First-principles data

| Crystal | Symmetry | Case | experimental value | Method | Result |
|---|---|---|---|---|---|
| SrZnGe<sub>3</sub> | I4mm | - | - | r²SCAN | elastic constant C<sub>11</sub> 84.3 GPa; elastic constant C<sub>12</sub> 69.4 GPa; elastic constant C<sub>13</sub> 33.0 GPa; elastic constant C<sub>33</sub> 113 GPa; elastic constant C<sub>44</sub> 37.7 GPa; elastic constant C<sub>66</sub> 14.1 GPa |
| bismuth iron oxide | R3m | - | BiFeO3 (rhombohedral perovskite, R3c): Néel temperature = 640 K; BiFeO3 (R3c): highest magnon energy = 72.5 meV (at 5 K, by inelastic neutron scattering, on co-aligned single crystals) | r²SCAN | Néel temperature 666 K; magnetic transition temperature from mean-field theory (MFT) 931 K; Weiss temperature θ<sub>W</sub> -947 K; width of the magnon spectrum 111 meV; maximum spin-wave velocity 40 km/s |
| Ba<sub>6</sub>PdPtIn | P312 | - | - | r²SCAN | unscreened free-carrier plasma energy ħω_p 1.66 eV; minimum unscreened plasma energy over polarizations 1.55 eV; lowest plasmon energy 2.88 eV; photon-energy span of the clear window above the plasmon 0.00 eV; localised surface plasmon Q factor (−ε<sub>1</sub>/ε<sub>2</sub>) for 633 nm light 0.73; α<sub>s</sub> (opaque sample) 48 % |
| BiRuO<sub>4</sub> | P2<sub>1</sub>/c | - | - | r²SCAN | calculated band-gap energy 0.50 eV |
| A15 Nb<sub>3</sub>Rh | - | +1.5% biaxial strain in the (001) plane, other dimensions held | - | PBEsol | softest optical mode frequency at q = 0 (negative if unstable) 100.8 1/cm |
| CaAg6Cl8 | P-3 | - | - | r²SCAN+rVV10 | CBM effective mass 0.34 m0 |
| Rb2KMnO4 | Imm2 | - | - | r²SCAN+U | convex hull distance ΔE<sub>hull</sub> 59 meV/atom; density 3.38 g/cm3 |
| Sr6Sn2NS | Fm-3m | - | - | r²SCAN+rVV10 | EFG V<sub>zz</sub> (Sr) -14.5 ×10²¹ V/m²; asymmetry parameter η of the Sr EFG tensor 0.00; Sr NQCC (absolute value) 107 MHz; highest Sr NQR frequency 17.9 MHz; EFG V<sub>zz</sub> (Sn) 0.00 ×10²¹ V/m²; EFG V<sub>zz</sub> (N) 0.00 ×10²¹ V/m² |